Laboratory data

composition	cell volume V (experimental)
C9H7N3 (P-1, 38 atoms per cell, 100 K, diffraction)	405.8 Å³, or 10.68 Å³ per atom
Cs2ThMo3O12 (Pnnm, 72 atoms per cell, 293 K, diffraction)	1374 Å³, or 19.08 Å³ per atom
Fe21Mo2C6 (Cr23C6 type, Fm-3m, 116 atoms per cell)	1201 Å³, or 10.35 Å³ per atom
Ag2F (P-3m1, 3 atoms per cell, 20 K, neutron powder diffraction)	43.65 Å³, or 14.55 Å³ per atom
Pr12C6I17 (C2/c, Z = 4, diffraction)	4698 Å³, or 33.56 Å³ per atom
Cu2FeGeS4 (I-42m, 16 atoms per cell, 295 K, powder XRD)	299.5 Å³, or 18.72 Å³ per atom
RbCaCO3F (P-62m, 21 atoms per cell)	325.8 Å³, or 15.51 Å³ per atom
Rb2S (Fm-3m, Z = 4, diffraction)	447.7 Å³, or 37.31 Å³ per atom
RbAgF3 (tetragonal distorted perovskite, I4/mcm, 20 atoms per cell, 300 K, powder XRD)	339 Å³, or 16.95 Å³ per atom
Rh2MnAl (L2_1 Heusler, Fm-3m, 16 atoms per cell)	218.4 Å³, or 13.65 Å³ per atom
SmMnSi (P4/nmm, Z = 2, polycrystal, powder X-ray diffraction)	117.1 Å³, or 19.51 Å³ per atom
Tc (hP2, P63/mmc, 2 atoms per cell, 298 K)	28.53 Å³, or 14.26 Å³ per atom
Ga (R-3m, hexagonal axes, 66 atoms per cell, 191 K, diffraction)	1217 Å³, or 18.44 Å³ per atom
Co2TiSn (Fm-3m, 16 atoms per cell, 298 K)	224 Å³, or 14.00 Å³ per atom
Nd2Zr2O7 (pyrochlore, Fd-3m, 88 atoms per cell, powder XRD)	1199 Å³, or 13.62 Å³ per atom
SbH12C2N6F5 (C2/m, 104 atoms per cell, 295 K, diffraction)	1119 Å³, or 10.76 Å³ per atom
CaNiN (P42/mmc, 6 atoms per cell, powder X-ray diffraction)	89.88 Å³, or 14.98 Å³ per atom
K2CdO2 (Pbcn, Z = 4, diffraction)	383.9 Å³, or 19.20 Å³ per atom
Rb2Zr3OF12 (R-3m, hexagonal axes, Z = 6, diffraction)	1529 Å³, or 14.16 Å³ per atom
CuBIr (Fdd2, Z = 16, diffraction)	563.7 Å³, or 11.74 Å³ per atom
C2H6O2 (P212121, 40 atoms per cell, 130 K)	321.4 Å³, or 8.03 Å³ per atom
AgI (P6mm, Z = 1, diffraction)	68.91 Å³, or 34.45 Å³ per atom
Ho2Sn2O7 (Fd-3m, 88 atoms per cell, powder, X-ray diffraction)	1115 Å³, or 12.67 Å³ per atom
H3C2N5 (P21/c, Z = 4, 193 K, diffraction)	368.9 Å³, or 9.22 Å³ per atom
Yb2Si2O7 (C2/m, Z = 2, diffraction)	277.6 Å³, or 12.62 Å³ per atom
VO2 (Pnma, Z = 4, diffraction)	134.5 Å³, or 11.21 Å³ per atom
V (Im-3m, 2 atoms per cell, diffraction)	27.72 Å³, or 13.86 Å³ per atom
GeSe (orthorhombic layered, Pnma, 8 atoms per cell)	185.3 Å³, or 23.16 Å³ per atom
CdBr2 (Cd(OH)Cl type (C27), P63mc, 6 atoms per cell)	172.7 Å³, or 28.79 Å³ per atom
H4PbC2SO3F (C2/c, 96 atoms per cell, 150 K, diffraction)	1065 Å³, or 11.09 Å³ per atom
Pt2Sn3 (D5_b (Pt2Sn3 type), P63/mmc, Z = 2)	211.4 Å³, or 21.14 Å³ per atom
Gd3GaN (Pm-3m, Z = 1, X-ray powder diffraction)	110.6 Å³, or 22.12 Å³ per atom